Simulation summary

DFT-r2SCAN predicts that Ba2Sr3InAl5 (P-6m2) has a G-modulus of 17.0 GPa, a tensile modulus of 43.1 GPa, a Poisson coefficient of 0.27, a density of 3.83 g cm⁻³, a bulk modulus B of 30.9 GPa and a universal elastic anisotropy index of 0.51.

r²SCAN with HSE06 band edges gives N_{i} in Ba3N8O6P6 (P-3) (remark: further charges may be stable) a luminescence band width at 300 K for capture of an electron by the defect with charge -2 of 0.71 eV.

r²SCAN with HSE06 band edges gives F_{O} in AgK2O9Sb3 (Pn-3) (Wyckoff position 12f (0.61, 0.25, 0.25), at the chemical potential limit most favorable to the defect) (remark: further charges may be stable) a defect formation energy of the +1 charge state for E_F at the valence band edge of -1.22 eV and a defect formation energy of the -1 charge state for E_F at the valence band edge of 4.29 eV.

DFT-r2SCAN gives ZrTi4Rh (C2/m) (remark: The state that began with all its spins parallel has lost its moments, and lies 2.2 meV per spin above this order in r2SCAN, which is far less than parallel spins do in the model. So its spins don't follow the model, and none of these values can be relied on) a Néel point of 55 K, a T_MFA of 79 K, a Weiss temperature θ_W of -43 K, a magnon band width of 152 meV, a maximum magnon velocity of 41 km/s and a slowest spin-wave velocity v_sw of 22 km/s.

DFT-r2SCAN predicts that Co5Ir5W2 (Pmma) ((2,2) superlattice) has a calculated E_g of 0.00 eV.

PET-MAD-S 1.6 (machine-learned potential) gives HfRu2Sb2 (I4/mmm) a volume of 19.8 Å³ per atom.

r²SCAN+rVV10 with HSE06 band edges gives V_{Cd} in CsNiCl3-type Br3CdCs (under the most favorable growth conditions for the defect) (remark: further charges may be stable) an E_form (E_F at midgap) of 1.21 eV.

r²SCAN with HSE06 band edges predicts that P_{N} in wurtzite InN (P6_3mc) (reservoirs: phases into which the host would decompose) has a defect formation energy of the +3 charge state for E_F at the valence band edge of 2.13 eV, a defect formation energy of the +2 charge state for E_F at the valence band edge of 2.14 eV, a defect formation energy of the +1 charge state for E_F at the valence band edge of 1.90 eV and a defect formation energy of the 0 charge state for E_F at the valence band edge of 1.78 eV.

Boltzmann equation in r²SCAN+U gives B2MnNiO6 (R-3) (temperature: 300) an average phonon linewidth-to-frequency ratio at 300 K from the Boltzmann transport equation with r2SCAN+U of 0.78 % and a relative contribution of phonon coherences to the lattice thermal conductivity at 300 K (BTE, r2SCAN+U) of 1.18 %.

Experimentally, CuTi (P4/mmm) has a volume of 14.08 Å³/atom (diffraction). DFT-PBEsol predicts that CsCl-type CuTi has a volume of 14.1 Å³ per atom.

DFT-r2SCAN predicts that HfRh4Sc2Y (R-3m) has an Y 4d PDOS at E_F (states/eV/Y atom) of 0.41, a Sc 3d PDOS at E_F (states/eV/Sc atom) of 0.40, a Hf 5d PDOS at E_F (states/eV/Hf atom) of 0.50 and a Rh 4d PDOS at E_F (states/eV/Rh atom) of 0.57.

r²SCAN with HSE06 band edges gives P_{S} in NaS2 (I-42d) (Wyckoff 16e, x = 0.12, y = 0.65, z = 0.65) a zero-phonon line energy E_ZPL for capture of an electron by the defect with charge 0 of 1.46 eV, a Franck–Condon relaxation energy on electron trapping by the 0 charge state of 0.48 eV, a mean phonon energy of the q → q − 1 electron-capture transition with q = 0 of 41 meV, a lower-bound Huang-Rhys factor for capture of an electron by the defect with charge 0 of 11.6, a configuration-coordinate crossing-point barrier for electron capture by the 0 charge state of 0.50 eV and a PL peak position for radiative electron capture by the 0 charge state of 0.98 eV.